With r²SCAN+D3(BJ), we obtain for an ultrathin sheet of Ga2AsI [Cm, #8] (1 layer) a cleavage energy of 0.25 J/m2. With r2SCAN meta-GGA, we obtain for calcium pentafluoroaluminate [P21/m, #11] a density of 2.88 g/cm³ and a cohesive energy of 5.44 eV/atom. With r2SCAN meta-GGA, we obtain for MgRuSi [P4/nmm, #129] a density of 5.10 g/cm³, an energy above competing phases of 11 meV/atom, a cohesive energy of 4.73 eV/atom and a states at Fermi level of 0.39 per eV per atom. Calculations on LiRhSeS [P3m1, #156] with GGA-PBE yield a density of 5.34 g/cm³, an energy above competing phases of 19 meV/atom and a cohesive energy of 4.02 eV/atom. Calculations on hexagonal zinc telluride [P63mc, #186] with r²SCAN+D4 yield a volume of 28.2 Å³/atom. In experiments on it, the volume is 27.59 Å³/atom (diffraction). Calculations on CsBeSbSe3 [Cmc21] with r²SCAN+rVV10 yield a volume of 28.6 Å³/atom. Calculations on ZnPdCl5 [I-4, #82] (wavelength: 633, thickness: 10) with PBE, from the optical spectrum yield a plasma energy of the free electrons of 2.57 eV. Calculations on lithium azide [C2/m, #12] with HSE06 hybrid DFT yield a computed band gap of 5.02 eV. With HSE06@PBE, we obtain for GaAlSb2 [P-4m2] a computed band gap of 1.00 eV. With PET-OMAD-S (machine-learned potential), we obtain for geikielite (magnesium titanate) a shear modulus (Hill average) of 87.27 GPa, a Young's modulus (Hill average) of 223.2 GPa, an elastic constant C11 of 320.7 GPa, an elastic constant C12 of 140.6 GPa, an elastic constant C13 of 90.31 GPa and an elastic constant C33 of 253.5 GPa. Calculations on a (11-20)-oriented surface of KSrCO3F [P-6m2, #187] (13.1 Å film) with r²SCAN+D3(BJ)-ATM yield a surface ionization energy of 5.76 eV. Calculations on Ba2NF [R-3m, #166] (gap: own, wavelength: 589, thickness: 500) with r²SCAN+rVV10 with independent particles and r²SCAN+rVV10's gap yield a spread of the onset of absorption between polarisations of 0.20 eV, an absorption coefficient at 589 nm of 6.65 per μm, a limiting solar efficiency of a film 500 nm thick of 26.8 % and an electronic permittivity by independent particles of 5.40. Calculations on LiCaPd2H6 [Fm-3m] with r²SCAN with the coupling to phonons yield a Sommerfeld coefficient γ in r2SCAN of 4.02 mJ/(mol K²). Calculations on Tl3SbS4 [I-43m, #217] with r2SCAN meta-GGA yield a density of 6.10 g/cm³ and a cohesive energy of 2.95 eV/atom. Experimentally, Tl3SbS4 (P1) has a density of 6.45 g/cm³ (X-ray density, X-ray diffraction). With GGA-PBEsol, we obtain for AlInP2 [P-4m2, #115] a computed band gap of 1.50 eV. In the lab, Al0.5In0.5P (alloy, F-43m) shows a smallest direct gap of 2.61 eV (film, 6e+17 carriers per cm³, p-type cladding layer in laser structure, photoreflectance). Calculations on magnesium germanium nitride [I-42d, #122] with GLLB-SC yield a computed smallest direct gap of 4.536 eV. Measurements on MgGeN2 (Pna21) find a band gap of 4.28 eV (film, optical transmittance). Calculations on Al2PSb [P-4m2] (-1% uniaxial strain along [100]) with GGA-PBEsol yield a computed band gap of 0.46 eV. Calculations on Tl5SbO5 [Cmc21, #36] with r2SCAN meta-GGA yield a net moment of 0.00 μB/atom. Calculations on MoO3·H2O [P21] with r²SCAN+D4 yield a volume of 10.1 Å³/atom. Calculations on ScAsTe [Cmcm, #63] with GGA-PBE yield a computed band gap of 0.00 eV. Calculations on Sc2GaN3 [Immm, #71] (on the lattice of Sc2InN3) with mBJ yield a computed smallest direct gap of 2.557 eV. Calculations on PbMgSe2 [R-3m] with GGA-PBEsol yield a volume of 24.3 Å³/atom. With GGA-PBEsol, we obtain for LaGaTe2H2 [Pmm2, #25] (on the lattice of YGaTe2H2) a density of states within about 0.2 eV of the Fermi level of 0.202 states/eV per atom. With r2SCAN meta-GGA, we obtain for Cs2Pb2Br3Cl3 [R-3m, #166] (1 + 1 superlattice) a computed band gap of 2.20 eV. As measured, CsPbBr1.5Cl1.5 (alloy, Pnma) has a band gap of 2.6 eV (diffuse reflectance).